Within LDA, Nb3ReS8 (space group R3m) is found to have a mean atomic volume of 17.6 Å³/atom. ordered Sn0.5Si0.125Ge0.375 (space group Cm) (+1% uniaxial strain along [001]) was studied in SOGGA, where its mean atomic volume equals 27.9 Å³/atom. AuAg4Pt (space group C2/m) was studied in r2SCAN, where its mean atomic volume equals 16.9 Å³/atom. Sc2Ba3O5S (space group P4/mmm) was studied in r2SCAN, where its mean atomic volume equals 17.9 Å³/atom. Pa2NiO6 (space group Pnnm) was studied in r2SCAN+U, where its mean atomic volume equals 14.8 Å³/atom. Within r2SCAN, Fe3S (space group P4/nmm) is found to have a mean atomic volume of 14.8 Å³/atom. Within r2SCAN, NpCdBi2O8 (space group Cmmm) is found to have a mean atomic volume of 14.8 Å³/atom. PtAl2V2Te7 (space group P-3m1) was studied in r2SCAN+rVV10, where its mean atomic volume equals 27.9 Å³/atom. Within r2SCAN+D3, cristobalite-type BPO4 (space group I-4) is found to have a mean atomic volume of 10.3 Å³/atom. Experiment gives it a volume of 10.38 Å³/atom (diffraction). NbWSSe3 (space group P3m1) (at 2 GPa) was studied in rVV10, where its mean atomic volume equals 20.6 Å³/atom. α-beryllium oxide was studied in CHGNet 0.3.0 (machine-learned potential), where its mean atomic volume equals 7.0 Å³/atom. As measured, it has a volume of 6.90 Å³/atom (diffraction). NiPd4Au (space group Pmmm) was studied in r2SCAN, where its mean atomic volume equals 14.8 Å³/atom. TiGa2O2 (space group P2_1) was studied in r2SCAN, where its mean atomic volume equals 14.9 Å³/atom. Within r2SCAN+rVV10, USm2K2Se6 (space group C2/m) is found to have a mean atomic volume of 32.0 Å³/atom. Within r2SCAN+U+rVV10, MnTl2LiCl6 (space group P-3m1) is found to have a mean atomic volume of 23.8 Å³/atom. Within HSE06, dicobalt boride (space group P6_3/mmc) is found to have a mean atomic volume of 9.2 Å³/atom. As measured, Co2B (I4/mcm) has a volume of 8.85 Å³/atom (diffraction). Within r2SCAN, GaRh3Mn2 (space group Cmmm) is found to have a mean atomic volume of 13.8 Å³/atom. Within PBEsol, PdTaTi2 (space group P4/mmm) is found to have a mean atomic volume of 16.0 Å³/atom. Within r2SCAN, InSr (space group I4/mmm) is found to have a mean atomic volume of 33.0 Å³/atom. Within r2SCAN, InZrSc2 (space group P4/mmm) is found to have a mean atomic volume of 23.1 Å³/atom. Within r2SCAN+U, BaCo2GeO6 (space group Cmcm) is found to have a mean atomic volume of 13.0 Å³/atom. Within r2SCAN, CdAu2Ca5 (space group I4/mcm) is found to have a mean atomic volume of 29.4 Å³/atom. La4Ni4Ge2AsP (space group Imm2) was studied in PBEsol, where its mean atomic volume equals 19.9 Å³/atom. L12 yttrium trialuminide was studied in PBEsol, where its mean atomic volume equals 18.8 Å³/atom. GaPd2Mg6 (space group P-3m1) was studied in HISS, where its mean atomic volume equals 18.3 Å³/atom. TlKSiF6 (space group P312) was studied in r2SCAN, where its mean atomic volume equals 17.8 Å³/atom. Fe2LaSr2O7 (space group I4/mmm) was studied in r2SCAN+U, where its mean atomic volume equals 12.7 Å³/atom. AlBa3As3 (space group Cmce) was studied in r2SCAN, where its mean atomic volume equals 32.9 Å³/atom. Experimentally, it has a volume of 32.33 Å³/atom (200 K, diffraction). Within rev-vdW-DF2, ZrTiPd (space group P4/nmm) (-1.6% biaxial strain in the (001) plane) is found to have a mean atomic volume of 17.8 Å³/atom. Within HSEsol, In16AuBa24P31 (space group P1) is found to have a mean atomic volume of 29.4 Å³/atom. HfZr2NiCu2In3 (space group Amm2) was studied in r2SCAN, where its mean atomic volume equals 18.0 Å³/atom. Within MACE-MPA-0 (machine-learned potential), Ta6W5Ru (space group Immm) is found to have a mean atomic volume of 16.9 Å³/atom.